According to GW (G0W0@HSE06), C18H10Cl2O2S2 (space group P-1) (at 2 GPa) has a calculated band-gap energy of 3.03 eV. In the lab, C18H10Cl2O2S2 (P-1) at ambient pressure shows an optical gap of 2.08 eV (295 K, optical spectroscopy).
At the DFT-HSE06 level, orthorhombic Te$_{2}$Se (space group Pnnm) shows a calculated band-gap energy of 0.55 eV.
At the DD-r²SCANH with spin-orbit coupling level, orthorhombic TlTaS$_{3}$ (space group Pnma) (on the r2SCAN structure) shows a calculated band-gap energy of 1.22 eV. In the lab, it shows an optical gap of 0.78 eV (at an unstated temperature).
According to DFT-r2SCAN, tetragonal AuZn$_{4}$ (space group I4/m) has a calculated band-gap energy of 0.00 eV.
According to DFT-HSE06, MgCdZnTe3 (space group Cm) has a calculated band-gap energy of 2.21 eV.
According to DFT-HSE06, orthorhombic Sr$_{2}$PbO$_{4}$ (space group Pbam) has a calculated band-gap energy of 2.67 eV. Measurements on it find a band gap of 1.75 eV (orthorhombic Pbam, powder, 300 K, UV-Vis diffuse reflectance).
According to DFT (LDA), Mg2YSbO6 (space group R3) (+2.4% shear strain between [0001] and [1-100]) has a calculated band-gap energy of 3.49 eV.
According to DFT (LDA), trigonal SrPbTeO$_{6}$ (space group P312) has a calculated band-gap energy of 1.74 eV.
At the DFT-HSE06 level, hexagonal CaGa$_{2}$Sb$_{2}$ (space group P6$_{3}$/mmc) shows a calculated band-gap energy of 0.00 eV.
According to DFT-HSE06, tetragonal Pd(BF$_{4}$)F (space group P4/n) has a calculated band-gap energy of 3.35 eV.
According to r²SCAN+rVV10, Rb2BeVS4 (space group Fddd) has a calculated band-gap energy of 0.00 eV.
At the DFT (LDA) level, Cs3AgAuCl2Br3 (space group I4mm) shows a calculated band-gap energy of 1.31 eV.